DFT-r2SCAN predicts that BiMn2O3ScSr in I4mm, tetragonal has an average volume per atom of 16.9 A^3/atom.
PET-OMat-S (machine-learned potential) predicts that A15 Cr3Si has an average volume per atom of 11.5 A^3/atom. As measured, it has a volume of 11.81 Å³/atom (diffraction).
DFT-r2SCAN predicts that Nb2Pt9Sc in P4/mmm, tetragonal has an average volume per atom of 15.7 A^3/atom.
vdW-DF-cx gives B4Cr3 in Immm, orthorhombic an average volume per atom of 7.9 A^3/atom. As measured, it has a volume of 8.20 Å³/atom (diffraction).
PET-MAD-S 1.6 (machine-learned potential) predicts that SrCa3TeS3 in Amm2 has an average volume per atom of 26.6 A^3/atom.
r2SCAN+rVV10 gives CMoNb in Fdd2, orthorhombic an average volume per atom of 13.1 A^3/atom.
r2SCAN+rVV10 gives Na12(CN2)5 in C2/m an average volume per atom of 14.3 A^3/atom.
r2SCANh predicts that Ga8Mg4N16SiSn3 in I-4m2, tetragonal has an average volume per atom of 12.1 A^3/atom.
r2SCAN+rVV10 predicts that AcK3Pu2S6 in C2/m, monoclinic has an average volume per atom of 28.1 A^3/atom.
DFT-r2SCAN gives Rb3Tl3SnO8 in R-3m an average volume per atom of 17.4 A^3/atom.
DFT-HSE06 predicts that FeIr2Mo in P4/mmm, tetragonal has an average volume per atom of 13.3 A^3/atom.
PET-OMat-S+D3(BJ) (machine-learned potential) gives HfO2 in Pmn2_1, orthorhombic an average volume per atom of 11.1 A^3/atom. In the lab, HfO2 (P21/c) shows a volume of 11.53 Å³/atom (diffraction).
r2SCAN+rVV10 predicts that Br2O2Pb4S in C2/m, monoclinic has an average volume per atom of 25.2 A^3/atom.
DFT-PBEsol predicts that Co11Si5 in Pm-3m, cubic has an average volume per atom of 10.4 A^3/atom.
DFT-r2SCAN gives Rh2ZnGa in P4/mmm an average volume per atom of 13.3 A^3/atom.
DFT-r2SCAN predicts that OY in R-3m, rhombohedral has an average volume per atom of 18.1 A^3/atom.
r2SCAN+U gives FeO5ScTa in P2_1/c, monoclinic an average volume per atom of 12.9 A^3/atom.
optB88-vdW predicts that AsIn3NP in Imm2, orthorhombic has an average volume per atom of 23.9 A^3/atom.
r2SCAN+U predicts that CuRh3O6 in Cmmm has an average volume per atom of 10.9 A^3/atom.
DFT-HSE06 predicts that AgAl in P4/nmm has an average volume per atom of 16.8 A^3/atom. As measured, AgAl (R-3m) has a volume of 17.18 Å³/atom (diffraction).
DFT-r2SCAN gives CuGe2MnY in I-4m2, tetragonal an average volume per atom of 17.4 A^3/atom.
DFT-r2SCAN predicts that Cu3Pd3Pt in R-3, rhombohedral has an average volume per atom of 13.6 A^3/atom.
DFT-r2SCAN gives FePd3 in I4/mmm, tetragonal an average volume per atom of 14.4 A^3/atom.
DFT-r2SCAN gives Cu8Se11Si29 in Pmm2, orthorhombic an average volume per atom of 20.3 A^3/atom.